Q: What does r²SCAN give for rhombohedral Ba$_{2}$SrUO$_{6}$ in R-3, no. 148?
A: The EFG V$_{zz}$ (Ba) is 10.1 ×10²¹ V/m², the EFG asymmetry parameter η at the Ba site is 0.00, the Ba quadrupolar coupling constant C$_{Q}$ (absolute value) is 57.7 MHz, the highest pure quadrupole resonance frequency of barium is 28.9 MHz, the EFG V$_{zz}$ (Sr) is 4.31 ×10²¹ V/m² and the EFG asymmetry parameter η at the Sr site is 0.00.

Task: estimate the GGA-PBEsol result for tetragonal ZnIn$_{2}$SnP$_{4}$ in I-42m, no. 121.
Answer: hole effective mass (harmonic mean over directions) 0.128 mₑ, Hill shear modulus 35.83 GPa, polycrystalline Young's modulus (Hill) 91.74 GPa, elastic stiffness c11 100.1 GPa and elastic stiffness c12 53.58 GPa

Q: What does r²SCAN give for tetragonal GaAlTeO$_{6}$ in P4$_{2}$nm, no. 102?
A: The largest linear electro-optic coefficient is 0.21 pm/V, the largest product of the cubed refractive index and the Pockels coefficient is 1.67 pm/V and the largest n³r divided by the dielectric constant along the field is 0.18 pm/V.

Task: estimate the r²SCAN result for the (100) face of tetragonal Pd$_{3}$Au in I4/mmm, no. 139 (d$_{slab}$ = 7.9 Å).
Answer: mean distance to the closest neighbouring atom 2.772 Å, film thickness t from the outermost nuclear positions 6.008 Å and minimum atomic pair distance r$_{min}$ 2.763 Å

Task: estimate the rSCAN result for orthorhombic Sc$_{2}$ZnSb in Amm2, no. 38.
Answer: DOS near E$_{F}$ (about ±0.2 eV) 0.696 states/eV per atom and average Fermi velocity 3.353 10⁵ m/s

Q: What does r²SCAN+rVV10 give for a bromine substitutional on tellurium (site 1 of 7) in monoclinic TiMo$_{3}$STe$_{7}$ in Pm, no. 6 (substitution level 1/14)?
A: The DOS near E$_{F}$ (about ±0.4 eV) is 0.515 states/eV per atom.

Task: estimate the GGA-PBEsol result for monoclinic In$_{3}$Ga$_{2}$P$_{2}$Sb$_{3}$ in C2, no. 5.
Answer: Hill shear modulus 29.20 GPa, polycrystalline Young's modulus (Hill) 74.43 GPa, Poisson's ratio from the Hill-averaged bulk and shear moduli 0.275, Vickers hardness (empirical model) 4.409 GPa, v$_{L}$ (polycrystal) 4.182 km s⁻¹ and transverse sound velocity v$_{t}$ of the polycrystalline aggregate 2.331 km s⁻¹

Task: estimate the r²SCAN result for the (121) surface of CaNbO3 in Pnma.
Answer: electron work function 2.97 eV

Q: What does r²SCAN give for rhombohedral SrIr$_{3}$ in R-3m, no. 166?
A: The imaginary part of the interband dielectric function at 0.5 eV is 101, the imaginary part of the interband dielectric function at 0.75 eV is 73, the imaginary part of the interband dielectric function at 1 eV is 51, the imaginary part of the interband dielectric function at 1.25 eV is 40, the imaginary part of the interband dielectric function at 1.5 eV is 37 and the imaginary part of the interband dielectric function at 2 eV is 30.

Task: estimate the HSE result for tetragonal BiAlTeCl$_{4}$ in I-4, no. 82.
Answer: calculated smallest direct gap 2.87 eV and calculated band gap with SOC 1.40 eV

Task: estimate the r²SCAN result for La2RhAgIn in P21/m.
Answer: lightness (L*) 77, CIELAB a* 0.00, CIE b* 1 and CIE 1976 a,b chroma 1

Q: What does r²SCAN+rVV10 give for WMoS4 in P-6m2 (temperature: 300)?
A: The max. principal κ$_{L}$ (300 K, BTE, r2SCAN) is 143.46 W/m-K, the isotope-pure κ$_{ph}$ at T = 300 K, averaged over directions (BTE, r2SCAN) is 121.53 W/m-K, the four-phonon scattering fraction for heat-carrying modes at 300 K from the Boltzmann transport equation with r2SCAN is 3.7 %, the phonon mean free path at 50% cumulative lattice thermal conductivity at 300 K (BTE, r2SCAN) is 263.2 nm, the r2SCAN-BTE κ$_{l}$ ∥ a at 300 K is 143.46 W/m-K and the phonon thermal conductivity along b at 300 K from r²SCAN Boltzmann transport calculations is 143.46 W/m-K.

Task: estimate the GGA-PBEsol result for AuAlS2 in C2/c (-0.75% biaxial strain in the (001) plane) (remark: without LO-TO splitting).
Answer: top zone-centre optical mode 454 cm-1

Task: estimate the HSE result for monoclinic RaMo$_{6}$O$_{12}$ in C2/m, no. 12.
Answer: calculated bandgap 1.32 eV

Task: estimate the r²SCAN result for K2UZrS4 in P2/m.
Answer: U-site μ$_{spin}$ magnitude (incl. SOC) 2.19 μB

Q: What does r²SCAN give for hexagonal CaLaNi$_{8}$B$_{2}$ in P6/mmm, no. 191?
A: The mean Ca Bader volume is 11.5 Å^3, the mean La Bader volume is 19.7 Å^3, the mean Ni Bader volume is 12.8 Å^3 and the mean B Bader volume is 7.9 Å^3.

Task: estimate the r²SCAN result for trigonal Hf9ZrInGa3C6Sb in P3m1.
Answer: mass per unit volume 10.75 g/cm3, energy above the lowest-energy combination of other phases 50 meV/atom, cohesion energy 6.67 eV atom⁻¹ and total DOS at the Fermi energy 0.26 per eV per atom

Q: What does r²SCAN give for LiBaAl3N4 in I4/m?
A: The net spin moment is 0.00 μB/atom.

Task: estimate the r²SCAN with HSE06 band edges result for interstitial titanium in orthorhombic TiSn$_{7}$O$_{16}$ in Immm, no. 71 (optimal growth conditions for forming the defect) (remark: further charges may be stable).
Answer: formation energy at the VBM for charge state +4 -6.56 eV, formation energy at the VBM for charge state +3 -4.58 eV, formation energy at the VBM for charge state +2 -1.64 eV and formation energy at the VBM for charge state 0 5.06 eV

Task: estimate the HSE result for monoclinic CsRbTl$_{2}$Hg$_{2}$S$_{4}$ in P2, no. 3 (remark: doubtful).
Answer: hole effective mass (harmonic mean over directions) 1.048 mₑ

Q: What does HSE give for tetragonal silver iron sulfide (AgFeS$_{2}$) in I-4, no. 82?
A: The mean atomic volume is 21.4 Å³/atom.
As measured, AgFeS2 (I-42d) has a volume of 20.04 Å³/atom (diffraction).

Q: What does r²SCAN give for tetragonal Y$_{5}$AlSi$_{2}$ in I4/mcm, no. 140?
A: The K/μ is 1.48, the longitudinal acoustic velocity is 5.11 km s⁻¹, the shear sound velocity is 3.05 km s⁻¹, the average sound velocity is 3.38 km s⁻¹, the characteristic Debye temperature Θ is 342 K and the κ$_{ph}$,min is 0.72 W/m-K.

Q: What does r²SCAN+U give for cubic MgCoCr$_{4}$O$_{8}$ in F-43m, no. 216?
A: The net spin moment is 0.00 μB/atom.

Q: What does DSH give for hexagonal NaLuO$_{2}$ in P6$_{3}$/mmc, no. 194 (at 6 GPa)?
A: The calculated bandgap is 7.38 eV.